Simulation summary

Formula  Space group  Case  experiment  Functional  Remark  Result
F₃SSbSn  Pm  -  -  r2SCAN with independent particles and HSE06's gap, where absorption reaches 1 per μm  by direct transitions alone, 0.18 eV above the indirect gap  photon energy at α = 1 × 10⁴ cm⁻¹ 3.23 eV
NaTl-type LiCd  Fd-3m  -  -  PBEsol  -  mean free path l_e of conduction electrons at 300 K 13.30 nm
HgPbTe₄Tl₂  C222  -  -  HSE06  -  theoretical bandgap energy 0.00 eV
CaCu₂O₄  I4₁/a  -  -  r2SCAN  -  density 5.02 g cm⁻³; ΔE vs. competing phases -76 meV atom⁻¹; E_coh per atom 4.54 eV atom⁻¹
4H-SiC, doped with 10^19.3 cm⁻³ Mg, grown at 1950 °C with anion share 1 and 10^−1 bar of hydrogen  -  -  -  Ours   (r2SCAN)  hydrogen from H2 or its compound with the anion, whichever gives it the lower chemical potential  acceptor energy level 0.268 eV; dopant supersaturation 1.12 eV
BaO₂Sr  Pmmn  -  -  HSE06  -  theoretical lowest direct bandgap 3.63 eV; density 5.58 g cm⁻³; ΔE vs. competing phases 22 meV atom⁻¹
Cr₃GaH₄O₈  R3m  -  -  r2SCAN+rVV10  -  magnetization M 0.00 μ_B/atom
H₄Li₄Rh  I4/m  -  density = 2.707 g/cm³ (tetragonal, single crystal, single-crystal X-ray diffraction)  r2SCAN  -  density 2.81 g cm⁻³; ΔE vs. competing phases -18 meV atom⁻¹; E_coh per atom 2.80 eV atom⁻¹; DOS at E_F 0.13 per eV per atom
F₄HfORb₂  Pnma  -  -  r2SCAN  -  high-frequency dielectric constant ε_∞ (r2SCAN) 2.38
Bi₂F₈Hg  C2/m  -  -  PBEsol  -  magnetization M 0.00 μ_B/atom
GeNSr₃  Pm3̄m  -  -  r2SCAN, from the optical spectrum  -  plasma frequency of the conduction electrons 2.33 eV
hcp Re  P63/mmc  +2.4% biaxial strain in the (0001) plane, other dimensions held  -  PET-OMAD-S (machine-learned potential)  -  lowest zone-center optical phonon frequency (negative if imaginary) 102.6 cm⁻¹
CsMn2P2  I4/mmm  -  ordered moment = 2.94 μB (for Mn, at 3.5 K, by neutron diffraction, on a powder)  PBE  -  maximum magnetic moment on an individual atom 1.76 μB; μ_0M_s 0.39 T; spin polarization ratio at the Fermi energy (absolute value) 67 %; E(lowest non-FM order) − E(FM) 0.0 meV per magnetic atom
Cs2PdBr5  I4/mmm  compare: elements  -  PBE  -  PBE-optimized volume 40.33 Å³/atom; PBE formation energy -1.122 eV atom⁻¹
metallic silver  Fm3̄m  -  resistivity = 1.59 μΩ cm (cubic, 293 K)  PBEsol  -  electron-phonon resistivity at 300 K 1.6 μΩ cm
CoFe3O6  Cm  -  -  HSE06  -  E_f -1.58 eV atom⁻¹